Computed values

formula & space group & case & theory & result & experiment \\
\hline
Ca2FeO3Cl & P4/nmm & - & DFT-r2SCAN & maximum on-site magnetic moment 3.60 μ_B; saturation magnetic polarisation J_s 0.00 T; magnetic energy difference ΔE = E_other − E_FM (lowest-energy other order) -283 meV per magnetic atom & ordered moment = 3.89 μB (for Fe, 4 K, neutron powder diffraction) \\
PaTiTc2 & Fm-3m, no. 225 & - & PBEsol, Reuss's bound at 300 K & Reuss lower bound on the bulk modulus at T = 300 K from GGA-PBEsol 183 GPa & - \\
CuB6S3 & C2/m, no. 12 & - & DFT-PBE & E_f -0.16 eV per atom & - \\
YScAlN3 & Pmmm & - & DFT-PBE & E_f -1.40 eV per atom & - \\
DyGa2 & P6/mmm, no. 191 & - & DFT-r2SCAN & atomic volume 20.6 Å3/atom & volume = 20.70 Å³/atom (diffraction) \\
hcp elemental silver & - & at 4.5 GPa & DFT-r2SCAN & DOS within ~0.2 eV of E_F 0.262 states/eV per atom; ⟨v_F⟩ 14.25 10⁵ m/s; polarization-averaged intraband plasma energy 9.408 eV; intraband plasma frequency ω_p (E ∥ ab) 9.432 eV; Drude plasma energy ħω_p along the c axis 9.360 eV; mean ρ_0 × λ over crystal directions 8.218 10⁻¹⁶ Ω m² & Ag (Fm-3m) at ambient pressure: plasma energy = 9 eV, plasma energy = 8.88 eV (Drude fit to reflectance); Ag (phase not stated) at ambient pressure: plasma energy = 9.01 eV (Drude fit to measurements, epsilon infinity taken as 1) \\
Cs2CdMnCl6 & P4/mmm, no. 123 & - & r2SCAN+U & atomic volume 28.0 Å3/atom & - \\
CsRb3Pt2Cl12 & P-4m2 & - & MACE-MPA-0 (machine-learned potential) & isotropic shear modulus μ (Hill approximation) 5.91 GPa; Young's modulus (Voigt–Reuss–Hill average) 14.72 GPa; Γ-point frequency of the computational cell's topmost phonon branch 323.4 1/cm; formation energy referenced to the Fm-3m phases of Cs2PtCl6 and Rb2PtCl6 1.021 meV per atom; Hill-averaged Poisson ratio 0.245; longitudinal sound velocity v_l (polycrystalline) 2.238 km/s & - \\